First-principles data

formula & space group & case & functional & remark & result & experiment \\
\hline
neodymium diantimonide & Cmce, no. 64 & - & r2SCAN+rVV10 & 4f moments left out & net magnetization 0.00 Bohr magnetons per atom & - \\
zinc silicon nitride & R3m, no. 160 & - & PET-OMAD-S (machine-learned potential) & - & volume per atom 10.5 Å³/atom & - \\
CdZnSe₂ & R3m, no. 160 & in the CdZnS₂ lattice & DFT (LDA) & - & calculated minimum vertical band gap 0.940 eV & unstrained CdZnSe2 (alloy, F-43m): band gap 2.1 eV (experimental value quoted from Adachi's 2009 compilation) \\
NaMgP & P4/nmm & temperature: 300 & Boltzmann equation in r2SCAN & - & direction-averaged lattice contribution to the thermal conductivity at 300 K from Boltzmann transport theory at the r2SCAN level 2.48 W/m·K & - \\
hcp magnesium & - & - & DFT-PBEsol & without LO-TO splitting & top zone-centre optical mode 252 cm^-1 & highest zone-centre phonon 7.23 THz (hcp, 290 K, Γ3+ mode, from force-constant fit to measured phonon data) \\
beta-brass (CuZn) & - & 12 GPa & DFT-r2SCAN & - & λep 0.238; electron MFP at 300 K 23.15 nm & - \\
Cs₂LaInI₆ & Fm3̄m, no. 225 & - & HSEsol & - & calculated minimum direct energy gap 2.90 eV; crystallographic density Dx 4.06 g/cm³; decomposition energy (negative if stable) 58 meV/atom & - \\
barium hexafluoronickelate(IV) & R3̄m, no. 166 & - & r2SCAN+U & - & calculated minimum direct energy gap 2.40 eV & - \\
Li₃MnFe₄O₈ & P1, no. 1 & - & DFT-r2SCAN & the magnetic order is undecided & μ_0M_s 0.25 T; magnitude of the spin polarization at the Fermi level 50 %; ferromagnetic stabilization energy relative to the lowest competing magnetic order -280 meV per magnetic atom & - \\
SrLaNiFeO₆ & R3, no. 146 & - & r2SCAN+U & - & maximum local moment m_max 3.30 μ_B; μ_0M_s 0.51 T; magnitude of the spin polarization at the Fermi level 100 %; ferromagnetic stabilization energy relative to the lowest competing magnetic order 28 meV per magnetic atom & - \\
Li₃MnH₆ & R3̄, no. 148 & - & DFT-r2SCAN & - & E_form -0.28 eV/atom & - \\
AlB2-type YB2 & P6/mmm & -3.6% biaxial strain in the (0001) plane, other dimensions held & DFT-PBEsol & - & in-plane ρ0 × λ (⊥ c) 8.709 10⁻¹⁶ Ω m²; c-axis resistivity–mean free path product 13.69 10⁻¹⁶ Ω m²; ΔE vs. the undeformed cell 44.30 meV/atom; average in-plane stress (σxx + σyy)/2 (tensile > 0) -17.66 GPa & - \\
SbCl2F & P-1 & - & DD-r2SCANH with spin-orbit coupling & - & calculated E_gap 5.78 eV & - \\
GaAlGe₂Te₂ & R3m, no. 160 & - & DFT-HSE06 & - & calculated minimum direct energy gap 1.26 eV; crystallographic density Dx 4.64 g/cm³; decomposition energy (negative if stable) 0 meV/atom & - \\
ScCuSi & P6₃/mmc, no. 194 & - & DFT-r2SCAN & - & planar-surface αs 45 %; plasmonic FOM (−Re ε/Im ε) at 633 nm 0.24; 633 nm reflectivity 60 %; reflectance difference between polarizations at 633 nm 11 points; median-to-maximum ratio of the plasma frequencies along the three principal axes 1 & - \\
antifluorite Li2Te & Fm-3m & - & PET-MAD-S 1.6+D3(BJ) (machine-learned potential) & - & average κL at 300 K 10.93 W/m·K; isotopically pure lattice thermal conductivity κ_pure at 300 K, averaged over x, y and z 12.04 W/m·K & - \\